Computed values

PBEsol predicts that zincblende ZnSe (F-43m) has a direction-averaged lattice contribution to the thermal conductivity at 300 K of 20.24 W/(m K) and a lattice thermal conductivity (κ<sub>xx</sub> + κ<sub>yy</sub> + κ<sub>zz</sub>)/3 at 300 K with one isotope per element of 21.32 W/(m K). In experiments on it, the thermal conductivity is 18 W/(m K) (polycrystal, CVD).

PET-MAD-S 1.6 (machine-learned potential) predicts that ScInN<sub>2</sub> (R3m) (at p = 10 GPa) has a direction-averaged lattice contribution to the thermal conductivity at 300 K of 59.61 W/(m K), a lattice contribution to the thermal conductivity normal to the c axis at 300 K of 69.47 W/(m K), a lattice thermal conductivity parallel to c (300 K) of 39.87 W/(m K) and a lattice thermal conductivity (κ<sub>xx</sub> + κ<sub>yy</sub> + κ<sub>zz</sub>)/3 at 300 K with one isotope per element of 59.88 W/(m K).

PET-OMat-S (machine-learned potential) predicts that wurtzite CdS (P63mc) (at 6 GPa) has a direction-averaged lattice contribution to the thermal conductivity at 300 K of 6.397 W/(m K), a lattice contribution to the thermal conductivity normal to the c axis at 300 K of 6.024 W/(m K), a lattice thermal conductivity parallel to c (300 K) of 7.144 W/(m K) and a lattice thermal conductivity (κ<sub>xx</sub> + κ<sub>yy</sub> + κ<sub>zz</sub>)/3 at 300 K with one isotope per element of 6.590 W/(m K). Experimentally, CdS (P63mc) at ambient pressure has a thermal conductivity of 20 W/(m K) (283 K, handbook value). Experimentally, CdS (greenockite, P63mc) at ambient pressure has a thermal conductivity of 14 W/(m K) (in the basal plane). Experimentally, CdS (wurtzite, P63mc) at ambient pressure has a thermal conductivity of 0.2 W/(cm K) (along c).

PET-MAD-S 1.6+D3(BJ) (machine-learned potential) gives wurtzite AlN (P63mc) (-2.25% biaxial strain in the (0001) plane) a direction-averaged lattice contribution to the thermal conductivity at 300 K of 345.1 W/(m K), a lattice contribution to the thermal conductivity normal to the c axis at 300 K of 353.2 W/(m K), a lattice thermal conductivity parallel to c (300 K) of 329.0 W/(m K) and a lattice thermal conductivity (κ<sub>xx</sub> + κ<sub>yy</sub> + κ<sub>zz</sub>)/3 at 300 K with one isotope per element of 345.6 W/(m K). Experimentally, unstrained AlN (P63mc) has a thermal conductivity of 250 W/(m K) (ceramic), a thermal conductivity of 285 W/(m K) (295 K) and a thermal conductivity of 260 W/(m K) (ceramic, >99.8% purity).

PET-OMat-S (machine-learned potential) gives alpha-CaF<sub>2</sub> (+2% biaxial strain parallel to (111)) a direction-averaged lattice contribution to the thermal conductivity at 300 K of 4.933 W/(m K), a lattice contribution to the thermal conductivity normal to the c axis at 300 K of 4.631 W/(m K), a lattice thermal conductivity parallel to c (300 K) of 5.539 W/(m K) and a lattice thermal conductivity (κ<sub>xx</sub> + κ<sub>yy</sub> + κ<sub>zz</sub>)/3 at 300 K with one isotope per element of 4.945 W/(m K). Measurements on unstrained CaF2 (Fm-3m) find a thermal conductivity of 9.7 W/(m K) (295 K, two-strip method) and a thermal conductivity of 10 W/(m K) (295 K). Measurements on unstrained CaF2 (fluorite, Fm-3m) find a thermal conductivity of 9.71 W/(m K).

PET-MAD-S 1.6 (machine-learned potential) predicts that LiZnP (F-43m) (-1% uniaxial strain parallel to [001]) has a direction-averaged lattice contribution to the thermal conductivity at 300 K of 10.11 W/(m K), a lattice contribution to the thermal conductivity normal to the c axis at 300 K of 10.27 W/(m K), a lattice thermal conductivity parallel to c (300 K) of 9.792 W/(m K) and a lattice thermal conductivity (κ<sub>xx</sub> + κ<sub>yy</sub> + κ<sub>zz</sub>)/3 at 300 K with one isotope per element of 10.39 W/(m K).

PET-OMAD-S (machine-learned potential) predicts that half-Heusler ScPdSb (at p = 6 GPa) has a direction-averaged lattice contribution to the thermal conductivity at 300 K of 16.93 W/(m K) and a lattice thermal conductivity (κ<sub>xx</sub> + κ<sub>yy</sub> + κ<sub>zz</sub>)/3 at 300 K with one isotope per element of 17.30 W/(m K).

PET-OMat-S (machine-learned potential) gives CaCd<sub>2</sub>P<sub>2</sub> (P-3m1) a direction-averaged lattice contribution to the thermal conductivity at 300 K of 2.575 W/(m K), a lattice contribution to the thermal conductivity normal to the c axis at 300 K of 2.767 W/(m K), a lattice thermal conductivity parallel to c (300 K) of 2.193 W/(m K) and a lattice thermal conductivity (κ<sub>xx</sub> + κ<sub>yy</sub> + κ<sub>zz</sub>)/3 at 300 K with one isotope per element of 2.607 W/(m K).

PET-OMat-S+D3(BJ) (machine-learned potential) gives antifluorite Li<sub>2</sub>Se (at p = 2 GPa) a direction-averaged lattice contribution to the thermal conductivity at 300 K of 20.56 W/(m K) and a lattice thermal conductivity (κ<sub>xx</sub> + κ<sub>yy</sub> + κ<sub>zz</sub>)/3 at 300 K with one isotope per element of 23.91 W/(m K).

PET-MAD-S 1.6+D3(BJ) (machine-learned potential) predicts that half-Heusler LiZnAs (F-43m) has a direction-averaged lattice contribution to the thermal conductivity at 300 K of 7.946 W/(m K) and a lattice thermal conductivity (κ<sub>xx</sub> + κ<sub>yy</sub> + κ<sub>zz</sub>)/3 at 300 K with one isotope per element of 8.178 W/(m K).

PET-OMat-S (machine-learned potential) predicts that wurtzite ZnS (+3% biaxial strain parallel to (0001)) has a direction-averaged lattice contribution to the thermal conductivity at 300 K of 18.63 W/(m K), a lattice contribution to the thermal conductivity normal to the c axis at 300 K of 18.03 W/(m K), a lattice thermal conductivity parallel to c (300 K) of 19.83 W/(m K) and a lattice thermal conductivity (κ<sub>xx</sub> + κ<sub>yy</sub> + κ<sub>zz</sub>)/3 at 300 K with one isotope per element of 19.36 W/(m K). In the lab, unstrained ZnS (F-43m) shows a thermal conductivity of 27 W/(m K) (m-ZnS grade). In the lab, unstrained ZnS (phase not stated) shows a thermal conductivity of 27 W/(m K) (grade ZnS(m)). In the lab, unstrained ZnS (wurtzite, P63mc) shows a thermal conductivity of 27 W/(m K) (in the basal plane).

PET-OMAD-S (machine-learned potential) gives LiBGeO<sub>4</sub> (I-4) (at p = 6 GPa) a direction-averaged lattice contribution to the thermal conductivity at 300 K of 20.94 W/(m K), a lattice contribution to the thermal conductivity normal to the c axis at 300 K of 20.82 W/(m K), a lattice thermal conductivity parallel to c (300 K) of 21.19 W/(m K) and a lattice thermal conductivity (κ<sub>xx</sub> + κ<sub>yy</sub> + κ<sub>zz</sub>)/3 at 300 K with one isotope per element of 21.75 W/(m K).